DFT results

Task: estimate the PBEsol result for a neutral vacant nitrogen site (next to 3 Si) in ordered Ge1.5Si1.5N4 (P-6, No. 174) (cell size N_atoms = 28).
Answer: largest spin moment on one atom 0.096 μB

Task: estimate the PBEsol result for normal spinel TiMg2O4 (remark: doubtful).
Answer: hole mass (harmonic mean over directions) 1.729 m_e

Q: What does r2SCAN give for SnYb2F6 (R-3m, No. 166)?
A: The net moment is 0.00 μB per atom.

Task: estimate the r2SCAN+rVV10 result for Be3Li2K2F10 (Fdd2, No. 43).
Answer: calculated least direct gap 7.87 eV

Task: estimate the r2SCAN result for Pa3Ge7Si2 (P4/mmm, No. 123).
Answer: energy of formation -0.39 eV per atom

Q: What does r2SCAN give for Be2Cu2Rh (Cmmm, No. 65)?
A: The density is 7.90 g/cm³, the energy above competing phases is 54 meV/atom, the cohesive energy is 4.48 eV/atom and the states at Fermi level is 0.29 per eV per atom.

Task: estimate the r2SCAN result for Pd2MnLu2 (Immm, No. 71).
Answer: energy of formation -0.69 eV per atom

Q: What does PBE+D3(BJ) give for 2H-SnS2 (-2% (0001) biaxial strain)?
A: The lattice constant a is 3.594 Å, the lattice constant c is 5.886 Å, the density is 4.609 g/cm³, the mean distance to the nearest neighbour is 2.563 Å, the shortest distance from Sn to its first shell of neighbours is 2.563 Å and the longest distance from Sn to its first shell of neighbours is 2.563 Å.
In experiments on unstrained SnS2 (CdI2 (brucite) type, one-layer hexagonal, P-3m1), a = 3.638, c = 5.88 Å (single crystal, 300 K, single-crystal X-ray diffraction). In experiments on unstrained SnS2 (P-3m1), the density is 4.49 g/cm³.

Task: estimate the PBE result for Ga2BaSiSe6 (P1, No. 1).
Answer: volume 27.8 Å³ per atom

Q: What does r2SCAN give for RhFeO3 (R3c, No. 161)?
A: The weak magnetisation μ0M is 5.5 mT.

Q: What does r2SCAN+rVV10 give for the (0001) surface of LuAl3 (P63/mmc) (9.2 Å film) (remark: doubtful: it includes the strain energy of another functional's geometry)?
A: The surface energy is 1.53 J/m².

Q: What does non-SCC DFTB (tight binding) give for c-BN ([110] axis strained by -3%, remaining dimensions unchanged)?
A: The energy relative to the unstrained cell is 13.32 meV/atom and the uniaxial stress, positive in tension is -23.60 GPa.

Q: What does PET-OMat give for NbFeO4 (C2/m, No. 12)?
A: The rise of pressure for each kelvin at fixed volume and 300 K by a learned potential is 1.89 MPa/K.

Task: estimate the r2SCAN+D4 result for TiO5S (Cmcm, No. 63).
Answer: net moment 0.00 μB per atom

Q: What does r2SCAN give for ruarsite (RuAsS) (P21/c)?
A: The density is 7.09 g/cm³, the energy above competing phases is -21 meV/atom and the cohesive energy is 4.64 eV/atom.
Measurements on RuAsS (P21/c) find a density of 7.08 g/cm³ (ruarsite).

Q: What does PBE give for ThCr2Si2-type Co2LaP2 (I4/mmm, No. 139)?
A: The calculated band gap is 0.00 eV.
In the lab, Co2LaP2 (I4/mmm) shows a band gap of 0 eV (a metal, no gap).

Task: estimate the PBEsol result for zinc blende ZnS (under an applied pressure of 2.5 GPa).
Answer: volume 18.7 Å³ per atom
As measured, ZnS (F-43m) at ambient pressure has a volume of 19.78 Å³/atom (diffraction).

Task: estimate the PBE result for PtCu3 (Pmmm).
Answer: density of states within about 0.2 eV of the Fermi level 0.349 states/eV per atom and mean Fermi velocity 6.754 10⁵ m/s

Task: estimate the r2SCAN+D4 result for Ti2N2IBr (Pmm2, No. 25).
Answer: energy of formation -1.52 eV per atom

Q: What does r2SCAN+rVV10 give for VLiN2 (I-42d, No. 122)?
A: The energy of formation is -1.02 eV per atom.

Task: estimate the PBE result for KAgBr2 (P4/mmm) (remark: doubtful: the cell and its end members may not have kept one structure).
Answer: energy of mixing from AgBr and KBr in the Fm-3m structure 81.10 meV/atom

Task: estimate the r2SCAN result for B3 CaO.
Answer: net moment 0.00 μB per atom

Task: estimate the PBEsol result for Na3BS3 (C2/c, No. 15) ([001]–[010] shear strain: +3%).
Answer: energy relative to the unstrained cell 0.557 meV/atom and shear stress 0.294 GPa

Q: What does r2SCAN+rVV10 give for Tl3(BH4)Br2 (C222)?
A: The net moment is 0.00 μB per atom.